DFT results

We ran PET-OMAD-S (machine-learned potential) on thortveitite-type In2Si2O7 and found that its orientation-averaged linear thermal expansion coefficient α_L(300 K) is 2.596 ×10⁻⁶ K⁻¹, its Grüneisen constant γ at 300 K is 0.509, its C_p at 300 K is 190.4 J/(mol K) and its S at 298.15 K is 190.9 J/(mol K).
As measured, Fe (Im-3m) at ambient pressure has a Grüneisen parameter of 1.6 (derived from expansion, compressibility and heat capacity). As measured, Fe (cubic) at ambient pressure has a linear thermal expansion coefficient of 12 10⁻⁶/K (298 K). As measured, Fe (α, Im-3m) at ambient pressure has a standard entropy of 6.52 cal/(mol K) (298 K). As measured, Fe (α, bcc, Im-3m) at ambient pressure has a heat capacity of 25.1 J/(mol K) (298 K). We ran LDA on Fe (space group Fm-3m, No. 225) (at p = 7.5 GPa) (remark: doubtful) and found that its orientation-averaged linear thermal expansion coefficient α_L(300 K) is 7.524 ×10⁻⁶ K⁻¹, its Grüneisen constant γ at 300 K is 2.066, its C_p at 300 K is 23.78 J/(mol K) and its S at 298.15 K is 24.69 J/(mol K).
As measured, MgSe (rock salt, Fm-3m) at ambient pressure has a heat capacity of 47.98 J/(mol K) (298 K) and a standard entropy of 62.76 J/(mol K) (298 K). When B3 MgSe (at p = 1 GPa) is calculated with PBEsol, the orientation-averaged linear thermal expansion coefficient α_L(300 K) is 3.208 ×10⁻⁶ K⁻¹, the Grüneisen constant γ at 300 K is 0.339, the C_p at 300 K is 45.82 J/(mol K) and the S at 298.15 K is 66.00 J/(mol K).
In experiments on ZnO (P63mc), the linear thermal expansion coefficient is 3 10⁻⁶/K (ceramic, 298 K, 0.5% porosity), the Grüneisen parameter is 0.81 and the standard entropy is 10.4 cal/(mol K) (298 K, heat capacity integration). In experiments on ZnO (zincite, P63mc), the heat capacity is 40.25 J/(mol K) (298 K). When ZnO (space group F-43m) is calculated with PET-OMAD-S (machine-learned potential), the orientation-averaged linear thermal expansion coefficient α_L(300 K) is 3.366 ×10⁻⁶ K⁻¹, the Grüneisen constant γ at 300 K is 0.509, the C_p at 300 K is 40.44 J/(mol K) and the S at 298.15 K is 45.76 J/(mol K).
When B2 TiRu (space group Pm-3m) is calculated with PET-OMAD-S (machine-learned potential), the orientation-averaged linear thermal expansion coefficient α_L(300 K) is 7.782 ×10⁻⁶ K⁻¹, the Grüneisen constant γ at 300 K is 1.793, the C_p at 300 K is 46.16 J/(mol K) and the S at 298.15 K is 53.48 J/(mol K).
When SrCa3Se4 (space group Pm-3m, No. 221) is calculated with PBEsol, the orientation-averaged linear thermal expansion coefficient α_L(300 K) is 14.91 ×10⁻⁶ K⁻¹, the Grüneisen constant γ at 300 K is 1.497, the C_p at 300 K is 195.36 J/(mol K) and the S at 298.15 K is 293.12 J/(mol K).
When scheelite HfGeO4 is calculated with PET-OMAD-S (machine-learned potential), the orientation-averaged linear thermal expansion coefficient α_L(300 K) is 4.859 ×10⁻⁶ K⁻¹, the Grüneisen constant γ at 300 K is 1.117, the C_p at 300 K is 109.62 J/(mol K) and the S at 298.15 K is 102.66 J/(mol K).
When Ti3VRu4 (space group Im-3m, No. 229) is calculated with PBEsol, the orientation-averaged linear thermal expansion coefficient α_L(300 K) is 6.827 ×10⁻⁶ K⁻¹, the Grüneisen constant γ at 300 K is 1.795, the C_p at 300 K is 187.92 J/(mol K) and the S at 298.15 K is 218.40 J/(mol K).
As measured, AgCl (Fm-3m) has a linear thermal expansion coefficient of 31 10⁻⁶/K (cerargyrite, 293 K), a Grüneisen parameter of 2.12 (derived from expansion, compressibility and heat capacity), a heat capacity of 50.79 J/(mol K) (298 K) and a standard entropy of 23 cal/(mol K) (298 K, heat capacity integration). When rock-salt AgCl is calculated with r²SCAN, the orientation-averaged linear thermal expansion coefficient α_L(300 K) is 26.70 ×10⁻⁶ K⁻¹, the Grüneisen constant γ at 300 K is 2.158, the C_p at 300 K is 51.24 J/(mol K) and the S at 298.15 K is 95.50 J/(mol K).
When BP (F-43m) is measured, the linear thermal expansion coefficient is 2.9 10⁻⁶/K (293 K), the heat capacity is 31.34 J/(mol K) (300 K, handbook value) and the standard entropy is 27 J/(mol K). We ran r²SCAN on wurtzite BP and found that its orientation-averaged linear thermal expansion coefficient α_L(300 K) is 2.768 ×10⁻⁶ K⁻¹, its Grüneisen constant γ at 300 K is 0.686, its C_p at 300 K is 29.02 J/(mol K) and its S at 298.15 K is 19.278 J/(mol K).
We ran PET-OMAD-S (machine-learned potential) on Pt4InSn7 (space group P-43m, No. 215) and found that its orientation-averaged linear thermal expansion coefficient α_L(300 K) is 13.73 ×10⁻⁶ K⁻¹, its Grüneisen constant γ at 300 K is 2.154, its C_p at 300 K is 299.5 J/(mol K) and its S at 298.15 K is 524.4 J/(mol K).
We ran LDA on rock-salt ScP (space group Fm-3m) and found that its orientation-averaged linear thermal expansion coefficient α_L(300 K) is 9.111 ×10⁻⁶ K⁻¹, its Grüneisen constant γ at 300 K is 1.463, its C_p at 300 K is 44.40 J/(mol K) and its S at 298.15 K is 44.54 J/(mol K).
We ran r²SCAN on half-Heusler ScPtSb (space group F-43m) and found that its orientation-averaged linear thermal expansion coefficient α_L(300 K) is 8.662 ×10⁻⁶ K⁻¹, its Grüneisen constant γ at 300 K is 1.766, its C_p at 300 K is 71.73 J/(mol K) and its S at 298.15 K is 103.62 J/(mol K).
When FeSi (P213) at ambient pressure is measured, the linear thermal expansion coefficient is 15.7 10⁻⁶/K (polycrystal, 273 K, dilatometry), the heat capacity is 11.4 cal/(mol K) (298 K) and the standard entropy is 44.7 J/(mol K) (298 K). When B2 FeSi (at p = 12 GPa) is calculated with PET-OMAD-S (machine-learned potential), the orientation-averaged linear thermal expansion coefficient α_L(300 K) is 7.898 ×10⁻⁶ K⁻¹, the Grüneisen constant γ at 300 K is 2.037, the C_p at 300 K is 41.46 J/(mol K) and the S at 298.15 K is 35.68 J/(mol K).
In experiments on GaSb (F-43m) at ambient pressure, the Grüneisen parameter is 0.75 (high-temperature value, thermal expansion), the heat capacity is 48.5 J/(mol K) (298.15 K) and the standard entropy is 76.1 J/(mol K) (298 K). In experiments on GaSb (zincblende, F-43m) at ambient pressure, the linear thermal expansion coefficient is 6.9 10⁻⁶/K (300 K). When zinc-blende GaSb (space group F-43m) (at 3 GPa) is calculated with PET-OMAD-S (machine-learned potential), the orientation-averaged linear thermal expansion coefficient α_L(300 K) is 3.146 ×10⁻⁶ K⁻¹, the Grüneisen constant γ at 300 K is 0.404, the C_p at 300 K is 47.40 J/(mol K) and the S at 298.15 K is 77.40 J/(mol K).
We ran r²SCAN on Ru3Zr2Si (space group P-3m1, No. 164) and found that its orientation-averaged linear thermal expansion coefficient α_L(300 K) is 6.969 ×10⁻⁶ K⁻¹, its Grüneisen constant γ at 300 K is 1.868, its C_p at 300 K is 139.92 J/(mol K) and its S at 298.15 K is 170.04 J/(mol K).